compound	space group	case	functional	remark	result	expt.
(103)-oriented DyNi2Ge2 surface	I4/mmm	terminated by Ni over Ge	DFT-r2SCAN	-	out-of-plane displacement of outer nickel atoms (positive away from the slab centre) -0.45 Å	-
(100)-oriented K2CdSiTe4 surface	I-42m	4.2-Å-thick slab	DFT-HSE06	-	surface energy per unit area 0.17 J m⁻²	-
Cs2Rb3InBr6	C2/m	-	r2SCAN+rVV10	-	energy offset between the first and second valence bands 1.04 eV	-
V2CoNiIr2Al2	P-4m2	-	DFT-r2SCAN	-	elastic shear modulus 71.5 GPa; tensile modulus 194 GPa; Poisson coefficient 0.36; density ρ 10.5 g cm⁻³; bulk modulus under hydrostatic loading 224 GPa; elastic anisotropy (universal index) 5.5	-
InSnSe	P-3m1	-	r2SCAN+rVV10	-	DOS at the Fermi level (SOC included) 0.06 per eV per atom	-
C22H26N4O2S2	P-1	-	r2SCAN+rVV10	-	hull distance 147 meV/atom; atomization energy per atom 4.82 eV atom⁻¹; density ρ 1.43 g cm⁻³	-
Ti3Co	P63/mmc	-	DFT-HSE06	-	computed band gap E_g 0.00 eV	Ti3Co (phase not stated): band gap 0 eV (a metal, no gap)
SiOCl2	P-1	-	r2SCAN+rVV10 shifted to the HSE06 gap	-	optical absorption edge at 1 μm⁻¹ (direct transitions only) 7.60 eV; computed absorption onset relative to the band gap 0.46 eV; optical absorption edge at 10 μm⁻¹ (direct transitions only) 8.35 eV; 589 nm absorption coefficient due to k-conserving transitions 0.00 per μm; maximum theoretical PV efficiency for a 0.5-micrometer-thick absorber (direct absorption only) 0.0 %	-
oP10-FeB4	-	+3% [010] uniaxial strain	OFR2	-	volume 7.2 A^3/atom	unstrained FeB4 (Pnnm): volume 7.28 Å³/atom (diffraction)
Pd6Ag3Ga	P21/m	-	DFT-r2SCAN	-	computed band gap E_g 0.00 eV	-
Mg2C3	Pnnm	-	DFT-r2SCAN	-	elastic compliance S11 at 0 K 6.87 1/TPa; elastic compliance S22 at 0 K 9.31 1/TPa; elastic compliance S33 at 0 K 8.75 1/TPa; elastic compliance S12 at 0 K -3.06 1/TPa; elastic compliance S13 at 0 K -1.62 1/TPa; elastic compliance S23 at 0 K -2.30 1/TPa	-
Sc3ThZrCN4	C2/m	-	DFT-r2SCAN	-	computed band gap E_g 0.00 eV	-
bcc Fe	-	magnetic moments in a 120° spiral	AM05	-	D(E) averaged from about 0.4 eV below to about 0.4 eV above E_F 1.247 states/eV per atom; largest local spin magnetic moment μ_spin 1.913 Bohr magnetons; energy relative to the FM-initialized state 135.4 meV per Fe atom	Fe (Im-3m): ordered moment 2.2 μB (for Fe, neutron scattering)
Nb4CuSn	I422	-	HISS	-	elastic constant C33 335.1 GPa; elastic constant C44 123.7 GPa; Poisson's ratio (Voigt–Reuss–Hill average) 0.275; aggregate compressional wave velocity V_P 6.078 km/s; transverse sound velocity v_t of the polycrystalline aggregate 3.384 km/s; Debye temperature from elastic constants 431.3 K	-
KTl3In2Br6	C2/m	-	r2SCAN+rVV10	-	hull distance 42 meV/atom; atomization energy per atom 2.86 eV atom⁻¹; density ρ 5.30 g cm⁻³; formation energy per atom including spin-orbit coupling -0.966 eV atom⁻¹	-
NiAs-type CrSe	P63/mmc	-	DFT-r2SCAN	not the ground state	lowest optical phonon frequency at Γ (imaginary shown as negative) 124.8 cm^-1	-